DFT results

r²SCAN predicts that Sc$_{3}$CuAu$_{2}$Zn$_{3}$ (P$\bar{6}$2m, no. 189) has a plasma frequency of 4.72 eV, a rms Fermi velocity of 5.03 ×10⁵ m/s, a resistivity times mean free path of 12.0 ×10⁻¹⁶ Ω m², a lowest plasma frequency of 4.00 eV, a highest plasma frequency of 5.90 eV and a resistivity times mean free path along best axis of 7.56 ×10⁻¹⁶ Ω m². r²SCAN predicts that ZrPd$_{7}$Al$_{2}$ (I4/mmm, no. 139) has an energy of formation of -0.75 eV/atom. HSE predicts that Br on S's site in InS (Pnnm) (remark: further charges may be stable) has a transition level above valence band (+1/0) of 2.17 eV and a transition level below conduction band (+1/0) of 0.03 eV. r²SCAN+rVV10 gives La6SbSe5 (C2/m) a nearest neighbours (La–Se) of 3.01 Å and a nearest neighbours (La–Sb) of 3.15 Å. r²SCAN+rVV10 predicts that C$_{7}$H$_{9}$NO$_{2}$ (P$\bar{1}$, no. 2) has a volume of 8.1 Å³/atom. As measured, C7H9NO2 (P-1) has a volume of 8.81 Å³/atom (294 K, diffraction). r²SCAN gives Nb$_{3}$NiRu$_{2}$ (Cmmm, no. 65) a reflectance (450 nm) of 57 %, a reflectance (550 nm) of 56 %, a reflectance (633 nm) of 57 % and a reflectance (650 nm) of 58 %. r²SCAN+rVV10 predicts that Cs2Se (Pnma) (at 300 K) has a lattice thermal conductivity (a) of 0.38 W/(m K), a lattice thermal conductivity (b) of 0.41 W/(m K) and a lattice thermal conductivity (c) of 0.46 W/(m K). r²SCAN gives YScPt$_{2}$Ga$_{4}$ (Amm2, no. 38) a states at the Fermi level per eV per atom of its element (Y 4d) of 0.54, a states at the Fermi level per eV per atom of its element (Sc 3d) of 0.71, a states at the Fermi level per eV per atom of its element (Pt 5d) of 0.17, a states at the Fermi level per eV per atom of its element (Ga 4s) of 0.022 and a states at the Fermi level per eV per atom of its element (Ga 4p) of 0.24. r²SCAN predicts that ScHfNi$_{2}$Ga$_{4}$ (Amm2, no. 38) has a states at the Fermi level of 0.23 per eV per atom. r²SCAN predicts that Ni$_{2}$ZrGe (P6$_{3}$/mmc, no. 194) has a density of 8.20 g/cm³, an energy above competing phases of 32 meV/atom, a cohesive energy of 5.36 eV/atom and a states at Fermi level of 0.64 per eV per atom. r²SCAN+rVV10 gives the (110) surface of PtHg (P4/mmm) (16.8 Å film) (remark: doubtful) a work function of 4.80 eV. r²SCAN+rVV10 gives NaDySe2 (R-3m) (remark: 4f levels left out) a gap slope with pressure of -53.4 meV/GPa, a calculated gap slope with log volume of 2.34 eV, a calculated least direct gap slope with log volume of 1.35 eV and a hydrostatic bulk modulus of 43.9 GPa.